First-principles data

Formula & Space group & Case & Functional & Atomic volume [A^3/atom] & expt. \\
\hline
InAl2N3 & I-4m2 & - & DFT (PBEsol) & 12 & - \\
TiRe & Pm-3m & - & r2SCAN meta-GGA & 15 & volume 15.16 Å³/atom (diffraction) \\
δ′-niobium(III) nitride & P6_3/mmc & -1.2% biaxial strain parallel to (0001) & PET-MAD-S 1.6 (machine-learned potential) & 10 & unstrained NbN (P63/mmc): volume 10.55 Å³/atom (diffraction) \\
CdZnO2 & R3m & - & DFT-LDA & 13 & - \\
LiZnGe & P-6m2 & - & r2SCAN meta-GGA & 16 & volume 16.49 Å³/atom (diffraction) \\
V4FeOsSi2 & Pm & - & r2SCAN meta-GGA & 13 & - \\
Ca2AuZnGe2 & Pmc21 & - & DFT (PBE) & 23 & - \\
tungsten(IV) telluride & R3m & - & vdW-DF2 & 30 & - \\
NaGe5 & P-42_1m & - & PET-OMat-S (machine-learned potential) & 22 & - \\
Ta3Ni4 & I4/mmm & - & r2SCAN meta-GGA & 14 & - \\
wurtz-stannite Li2CdGeO4 & - & - & DFT (PBE) & 12 & volume 11.65 Å³/atom (diffraction) \\
AlB2-type zirconium boride & - & ε_[11-20] = +1.6%, uniaxial & DFT (PBE) & 10 & unstrained ZrB2 (P6/mmm): volume 10.18 Å³/atom (diffraction) \\
Na4IBr3 & Pm-3m & - & DFT-LDA & 26 & - \\
AlHS2 & Pmn2_1 & - & r2SCAN meta-GGA & 17 & - \\
NaLi2 & P6/mmm & - & DFT (PBE) & 26 & - \\
Pd4Ga3Si & R3 & - & r2SCAN+rVV10 & 14 & - \\